First-principles data

monoclinic TiVO₄ (C2/m, #12)
functional: r²SCAN+U
maximum magnetic moment on an individual atom: 0.79 μ_B
saturation magnetic polarisation Js: 0.00 T
energy advantage of parallel spin alignment over the best alternative arrangement: -1 meV per magnetic atom

tetragonal GdFe₂B₂ (I4/mmm, #139)
functional: r2SCAN
maximum magnetic moment on an individual atom: 7.12 μ_B
saturation magnetic polarisation Js: 0.80 T
absolute DOS spin polarization at EF: 28 %
energy advantage of parallel spin alignment over the best alternative arrangement: -36 meV per magnetic atom

tetragonal TiOF (P4/mmm, #123)
functional: r²SCAN+D4
remark: the magnetic order is undecided
maximum magnetic moment on an individual atom: 0.21 μ_B
saturation magnetic polarisation Js: 0.00 T
absolute DOS spin polarization at EF: 0.00 %
energy advantage of parallel spin alignment over the best alternative arrangement: -2 meV per magnetic atom

monoclinic La₄CuAl₃O₁₂ (P2₁/c, #14)
functional: r2SCAN
maximum magnetic moment on an individual atom: 0.82 μ_B
saturation magnetic polarisation Js: 0.00 T
energy advantage of parallel spin alignment over the best alternative arrangement: -167 meV per magnetic atom

Fe3Si2O8 (P21/c)
functional: HSE06
maximum magnetic moment on an individual atom: 4.02 μ_B
saturation magnetic polarisation Js: 0.00 T
energy advantage of parallel spin alignment over the best alternative arrangement: -65 meV per magnetic atom

trigonal ScAlNb₂Te₆ (P3m1, #156)
functional: r²SCAN+rVV10
maximum magnetic moment on an individual atom: 0.36 μ_B
saturation magnetic polarisation Js: 0.01 T
absolute DOS spin polarization at EF: 69 %
energy advantage of parallel spin alignment over the best alternative arrangement: 32 meV per magnetic atom

monoclinic Sc₅O₂ (C2/c, #15)
functional: r2SCAN
maximum magnetic moment on an individual atom: 0.27 μ_B
saturation magnetic polarisation Js: 0.00 T
absolute DOS spin polarization at EF: 0.00 %

tetragonal UPt₆Pb (P4/mmm, #123)
functional: r2SCAN
remark: the magnetic order is undecided
maximum magnetic moment on an individual atom: 1.75 μ_B
absolute DOS spin polarization at EF: 52 %

trigonal Cr₂MnGeC₆Te₂ (P3m1, #156)
functional: r2SCAN
maximum magnetic moment on an individual atom: 3.53 μ_B
saturation magnetic polarisation Js: 0.20 T
absolute DOS spin polarization at EF: 6 %
energy advantage of parallel spin alignment over the best alternative arrangement: -87.7 meV per magnetic atom

tetragonal Sc₂Co₄SnGe (P4/mmm, #123)
functional: PBEsol
maximum magnetic moment on an individual atom: 0.61 μ_B
saturation magnetic polarisation Js: 0.22 T
absolute DOS spin polarization at EF: 90 %
energy advantage of parallel spin alignment over the best alternative arrangement: 18 meV per magnetic atom

Cr2CoP3 (Pnma)
functional: r2SCAN
maximum magnetic moment on an individual atom: 1.88 μ_B
saturation magnetic polarisation Js: 0.00 T
absolute DOS spin polarization at EF: 0.00 %
energy advantage of parallel spin alignment over the best alternative arrangement: -18 meV per magnetic atom

eta-carbide-type Ti₄Cu₂O
functional: r2SCAN
remark: the magnetic order is undecided
maximum magnetic moment on an individual atom: 0.38 μ_B
saturation magnetic polarisation Js: 0.28 T
absolute DOS spin polarization at EF: 23 %
energy advantage of parallel spin alignment over the best alternative arrangement: 4 meV per magnetic atom

Ti7O13 (P-1)
functional: r2SCAN
remark: the magnetic order is undecided
maximum magnetic moment on an individual atom: 0.38 μ_B
saturation magnetic polarisation Js: 0.06 T
absolute DOS spin polarization at EF: 90 %
energy advantage of parallel spin alignment over the best alternative arrangement: -1 meV per magnetic atom

monoclinic CoWO₃(CO₃) (P2₁/c, #14)
functional: r²SCAN+U+rVV10
maximum magnetic moment on an individual atom: 2.59 μ_B
saturation magnetic polarisation Js: 0.00 T
energy advantage of parallel spin alignment over the best alternative arrangement: -2 meV per magnetic atom

IrVO4 (P21)
functional: r²SCAN+U
maximum magnetic moment on an individual atom: 0.72 μ_B
saturation magnetic polarisation Js: 0.00 T
absolute DOS spin polarization at EF: 59 %

orthorhombic AgF₂
functional: r2SCAN
maximum magnetic moment on an individual atom: 0.48 μ_B
saturation magnetic polarisation Js: 0.00 T
energy advantage of parallel spin alignment over the best alternative arrangement: -52 meV per magnetic atom
lab value: ordered moment = 0.7 μB (powder, for Ag, neutron diffraction)

hexagonal Ta₃Re₃Co₂B (P-62m, #189)
functional: r2SCAN
maximum magnetic moment on an individual atom: 1.06 μ_B
saturation magnetic polarisation Js: 0.00 T
absolute DOS spin polarization at EF: 0.00 %
energy advantage of parallel spin alignment over the best alternative arrangement: -43 meV per magnetic atom

monoclinic FeZrO₄ (P2₁/c, #14)
functional: r²SCAN+U
maximum magnetic moment on an individual atom: 3.27 μ_B
saturation magnetic polarisation Js: 0.00 T
energy advantage of parallel spin alignment over the best alternative arrangement: -89 meV per magnetic atom

Ba8Mn8O23 (Amm2)
functional: r²SCAN+U
maximum magnetic moment on an individual atom: 3.15 μ_B
saturation magnetic polarisation Js: 0.00 T
energy advantage of parallel spin alignment over the best alternative arrangement: -70 meV per magnetic atom

cubic Nb₆FeAl (Pm-3, #200)
functional: r²SCAN+rVV10
maximum magnetic moment on an individual atom: 2.40 μ_B
saturation magnetic polarisation Js: 0.00 T
absolute DOS spin polarization at EF: 0.00 %
energy advantage of parallel spin alignment over the best alternative arrangement: -74 meV per magnetic atom

Ti2RuO6 (P42/mnm)
functional: r2SCAN
maximum magnetic moment on an individual atom: 1.10 μ_B
saturation magnetic polarisation Js: 0.00 T
energy advantage of parallel spin alignment over the best alternative arrangement: -15 meV per magnetic atom

hexagonal Fe₆Si₂B (P-62m, #189)
functional: r2SCAN
maximum magnetic moment on an individual atom: 2.45 μ_B
saturation magnetic polarisation Js: 1.61 T
absolute DOS spin polarization at EF: 47 %
energy advantage of parallel spin alignment over the best alternative arrangement: 61 meV per magnetic atom

monoclinic Ca₇CuZn₈O₁₆ (P2₁, #4)
functional: r²SCANh
remark: the magnetic order is undecided
maximum magnetic moment on an individual atom: 0.68 μ_B
energy advantage of parallel spin alignment over the best alternative arrangement: 5 meV per magnetic atom

monoclinic KNiAl₂(PO₄)₃·2H₂O (C2/c, #15)
functional: r²SCAN+U
remark: the magnetic order is undecided
maximum magnetic moment on an individual atom: 1.73 μ_B
saturation magnetic polarisation Js: 0.09 T
energy advantage of parallel spin alignment over the best alternative arrangement: 0.0 meV per magnetic atom

tetragonal Mn₆In₂C₃ (P4₂/m, #84)
functional: r2SCAN
maximum magnetic moment on an individual atom: 2.86 μ_B
saturation magnetic polarisation Js: 1.30 T
absolute DOS spin polarization at EF: 40 %
energy advantage of parallel spin alignment over the best alternative arrangement: 34.5 meV per magnetic atom

rhombohedral V₂Pd₂N (R-3m, #166)
functional: r2SCAN
remark: the magnetic order is undecided
maximum magnetic moment on an individual atom: 0.32 μ_B
saturation magnetic polarisation Js: 0.00 T
absolute DOS spin polarization at EF: 0.00 %
energy advantage of parallel spin alignment over the best alternative arrangement: -1 meV per magnetic atom

cubic Cu₆FeSnS₈ (F-43m, #216)
functional: r2SCAN
maximum magnetic moment on an individual atom: 3.33 μ_B
saturation magnetic polarisation Js: 0.08 T
absolute DOS spin polarization at EF: 45 %
energy advantage of parallel spin alignment over the best alternative arrangement: 68 meV per magnetic atom

triclinic Cr₇TiO₁₂ (P1, #1)
functional: r2SCAN
maximum magnetic moment on an individual atom: 2.39 μ_B
saturation magnetic polarisation Js: 0.12 T
energy advantage of parallel spin alignment over the best alternative arrangement: -65 meV per magnetic atom

monoclinic Be₂NiAl₂GeO₈ (P2₁/m, #11)
functional: r²SCAN+U
maximum magnetic moment on an individual atom: 1.70 μ_B
saturation magnetic polarisation Js: 0.00 T
energy advantage of parallel spin alignment over the best alternative arrangement: -3 meV per magnetic atom

trigonal MnCo₂Ga₃ (P-3m1, #164)
functional: r2SCAN
maximum magnetic moment on an individual atom: 3.39 μ_B
saturation magnetic polarisation Js: 0.77 T
absolute DOS spin polarization at EF: 9 %
energy advantage of parallel spin alignment over the best alternative arrangement: 18 meV per magnetic atom

GdHg (Pm-3m)
functional: r2SCAN
maximum magnetic moment on an individual atom: 7.36 μ_B
saturation magnetic polarisation Js: 1.75 T
absolute DOS spin polarization at EF: 17 %
energy advantage of parallel spin alignment over the best alternative arrangement: 25 meV per magnetic atom

monoclinic Cu₄(SeO₃)(SeO₄)₃ (Pm, #6)
functional: r²SCAN+U+rVV10
maximum magnetic moment on an individual atom: 0.73 μ_B
saturation magnetic polarisation Js: 0.00 T
energy advantage of parallel spin alignment over the best alternative arrangement: -5.9 meV per magnetic atom